Simulation summary

We ran r2SCAN on LaGd4Y3O8Te2F4 (P4mm) and found that its highest magnetic moment on any atom is 6.85 Bohr magnetons, its magnetization is 0.00 T and its E(lowest non-FM order) − E(FM) is -3 meV per magnetic atom. When β-Mn2V2O7 (C2/m) is calculated with r²SCAN+U, the highest magnetic moment on any atom is 4.14 Bohr magnetons, the magnetization is 0.83 T and the E(lowest non-FM order) − E(FM) is 1 meV per magnetic atom. In experiments on Mn2V2O7 (alpha, triclinic, P-1), the ordered moment is 5.19 μB (single crystal, for Mn, 4 K, single-crystal neutron diffraction refinement). When CuFeHf2O6 (P21/c) is calculated with r²SCAN+U, the highest magnetic moment on any atom is 3.69 Bohr magnetons, the magnetization is 0.00 T and the E(lowest non-FM order) − E(FM) is -134 meV per magnetic atom. When MnRu3As8 (P2/m) is calculated with r2SCAN, the highest magnetic moment on any atom is 3.01 Bohr magnetons, the magnetization is 0.00 T, the magnitude of the spin polarization at the Fermi level is 0.00 % and the E(lowest non-FM order) − E(FM) is -32 meV per magnetic atom. When FeGa2S5 (Pnnm) is calculated with r²SCAN+rVV10, the highest magnetic moment on any atom is 3.38 Bohr magnetons, the magnetization is 0.00 T, the magnitude of the spin polarization at the Fermi level is 0.00 % and the E(lowest non-FM order) − E(FM) is -352 meV per magnetic atom. When perovskite-type GdRh3B is calculated with r2SCAN, the highest magnetic moment on any atom is 7.06 Bohr magnetons, the magnetization is 1.00 T, the magnitude of the spin polarization at the Fermi level is 17 % and the E(lowest non-FM order) − E(FM) is 14 meV per magnetic atom. As measured, it has a saturation moment per atom of 1.384 μB (cubic perovskite, powder, in a saturating field, SQUID magnetometry). When Mn2Fe6GeAs7 (Pm) is calculated with r2SCAN, the highest magnetic moment on any atom is 3.31 Bohr magnetons, the magnetization is 0.15 T, the magnitude of the spin polarization at the Fermi level is 65 % and the E(lowest non-FM order) − E(FM) is -57 meV per magnetic atom. When Mn(NO3)2 (Pa-3) is calculated with r²SCAN+rVV10, the highest magnetic moment on any atom is 4.27 Bohr magnetons, the magnetization is 0.00 T and the E(lowest non-FM order) − E(FM) is -2 meV per magnetic atom. When Sc3ZrN (R-3m) is calculated with r2SCAN (remark: the magnetic order is undecided), the highest magnetic moment on any atom is 0.51 Bohr magnetons, the magnetization is 0.00 T, the magnitude of the spin polarization at the Fermi level is 0.00 % and the E(lowest non-FM order) − E(FM) is 0.0 meV per magnetic atom. When YMn2Cm2O4NBr2 (P-4m2) is calculated with r2SCAN, the highest magnetic moment on any atom is 6.18 Bohr magnetons, the magnetization is 0.00 T and the E(lowest non-FM order) − E(FM) is -177.8 meV per magnetic atom. We ran r2SCAN on HfTa5Ni6Al6 (Cm) (remark: the magnetic order is undecided) and found that its highest magnetic moment on any atom is 0.34 Bohr magnetons, its magnetization is 0.14 T, its magnitude of the spin polarization at the Fermi level is 11 % and its E(lowest non-FM order) − E(FM) is 0.0 meV per magnetic atom. When graţianite (Bi2MnS4) is calculated with r²SCAN+rVV10, the highest magnetic moment on any atom is 4.33 Bohr magnetons, the magnetization is 0.00 T and the E(lowest non-FM order) − E(FM) is -16 meV per magnetic atom. When Ag2CuPO4 (P2_1/c) is calculated with r²SCAN+rVV10 (remark: the magnetic order is undecided), the highest magnetic moment on any atom is 0.65 Bohr magnetons, the magnetization is 0.11 T, the magnitude of the spin polarization at the Fermi level is 86 % and the E(lowest non-FM order) − E(FM) is 0.0 meV per magnetic atom. When Cd4Fe6Te13 (I-43m) is calculated with r2SCAN, the highest magnetic moment on any atom is 3.39 Bohr magnetons, the magnetization is 0.00 T and the E(lowest non-FM order) − E(FM) is -314 meV per magnetic atom. When Mn5Ga3 (P6_3/mcm) is calculated with r2SCAN, the highest magnetic moment on any atom is 3.67 Bohr magnetons, the magnetization is 1.70 T, the magnitude of the spin polarization at the Fermi level is 44 % and the E(lowest non-FM order) − E(FM) is 52 meV per magnetic atom. We ran r2SCAN on SrIrO4 (Pbcn) and found that its highest magnetic moment on any atom is 0.93 Bohr magnetons, its magnetization is 0.00 T and its E(lowest non-FM order) − E(FM) is -145 meV per magnetic atom.